DFT results

SrTi2Pt2 (I4/mmm)
functional: DFT-r2SCAN
absolute value of the nuclear quadrupole coupling constant of titanium: 22.7 MHz
highest pure quadrupole resonance frequency of titanium: 4.87 MHz

YCuTeS (Cm)
functional: DFT-r2SCAN
heat of formation: -1.31 eV atom⁻¹

Ba2OsO5 (Pnma)
functional: DFT-r2SCAN
modulus of the Os atomic spin moment with SO coupling: 0.65 Bohr magnetons

RbSnS4 (P21/c)
functional: r2SCAN+rVV10
bulk modulus B_0: 22 GPa

CBTS (P3121), (10-10) surface plane, S-terminated, with Sn, S and Cu beneath, from the bulk band edges
functional: DFT-r2SCAN
surface electron affinity χ: 3.90 eV
experiment: BaCu2SnS4 (P3121): surface electron affinity = 3.28 eV (film, UPS and inverse photoemission)

Ba2CuO3 (Immm), uniaxial strain ε = -1% along [001]
functional: DFT-r2SCAN
longest Cu bond length in the first coordination shell: 2.064 Å
average strain perpendicular to the loading direction: 0.312 %

C2NF3 (R3m)
functional: HSE06+D3
volume per atom: 15.4 A^3/atom

CsPbF3(100)/PtS(101)
functional: r2SCAN+rVV10
work of separation (WoS): 0.71 J/m²
d_min (film–substrate): 2.12 Å
interface dipole: -1.93 eV

CaAuGa (Pnma)
functional: DFT-r2SCAN
heat of formation: -0.77 eV atom⁻¹

Mo3Cu2Al3 (P3m1)
functional: EAM (force field)
lowest zone-center optical phonon frequency (negative if imaginary): 61.31 1/cm

VNi2Ru (I-4m2)
functional: DFT-r2SCAN
absolute value of the nuclear quadrupole coupling constant of ruthenium: 36.9 MHz
highest pure quadrupole resonance frequency of ruthenium: 11.1 MHz

InSb3S6 (P21/m), two-dimensional crystal, 2L
functional: rVV10
remark: doubtful: the cells may differ in a second way, such as a distortion that only some of them made, so their differences needn't come from the stated change
calculated lowest direct bandgap: 1.072 eV